r2SCAN predicts that hexagonal ZrRuSi (space group P-62m) has an E_form of -0.99 eV/atom. PBE gives orthorhombic Cs2PtBi2 (space group Cmmm) an E_form of -0.34 eV/atom. LDA gives trigonal Ba3Zn2Cd (space group P-3m1) an E_form of -0.19 eV/atom. r2SCAN predicts that tetragonal LaRh2As2 (space group P4/nmm) has an E_form of -1.07 eV/atom. r2SCAN gives rhombohedral BaSrSb2O6 (space group R3) an E_form of -2.18 eV/atom. r²SCAN+U gives MnWO3F3 (space group P1) an E_form of -2.47 eV/atom. r2SCAN gives tetragonal Pt4Zn3Al (space group I4/mmm) an E_form of -0.75 eV/atom. r2SCAN predicts that NaLi2(BF4)3 (space group Cmcm) has an E_form of -3.17 eV/atom. r2SCAN predicts that cubic Lu3AuC (space group Pm-3m) has an E_form of -0.59 eV/atom. LAK gives hexagonal KNbO2 (space group P63/mmc) (remark: doubtful: it includes the strain energy of another functional's geometry) an E_form of -2.38 eV/atom. r2SCAN predicts that monoclinic La2CrO6 (space group C2/c) has an E_form of -3.04 eV/atom. r2SCAN predicts that BaPdH3 (space group P63/mmc) has an E_form of -0.43 eV/atom. PW91 predicts that TaWMo2 (space group F-43m) (remark: doubtful: it includes the strain energy of another functional's geometry) has an E_form of -0.08 eV/atom. r2SCAN predicts that ReGa3 (space group P42/mnm) has an E_form of -0.10 eV/atom. PBE gives orthorhombic SnF3 (space group Imma) an E_form of -2.35 eV/atom. r²SCAN+rVV10 gives tetragonal La2H5 (space group P4/nmm) an E_form of -0.72 eV/atom. r²SCAN+D4 gives triclinic (CH5N)(C2N2S4) (space group P1) an E_form of 0.12 eV/atom. r²SCAN+rVV10 gives ReCuAl (space group P4/nmm) an E_form of -0.27 eV/atom. r2SCAN gives tetragonal V3O2F4 (space group P42/mnm) an E_form of -2.99 eV/atom. Measurements on NpCl4 (I41/amd) find a formation enthalpy of -984 kJ/mol, or -2.04 eV/atom (298.15 K, value selected in the NEA critical review). r²SCAN+rVV10 predicts that tetragonal neptunium(IV) chloride (space group I41/amd) has an E_form of -2.18 eV/atom. r²SCAN+rVV10 predicts that monoclinic NaLi2NbSe4 (space group C2/m) has an E_form of -1.16 eV/atom. r²SCAN+rVV10 gives hexagonal CsPaS3 (space group P63/mmc) an E_form of -1.83 eV/atom. r²SCAN+U predicts that orthorhombic Rb2KFeF5 (space group Pmm2) has an E_form of -2.83 eV/atom. r²SCAN+rVV10 gives rhombohedral BaMg2CoH8 (space group R-3m) an E_form of -0.40 eV/atom.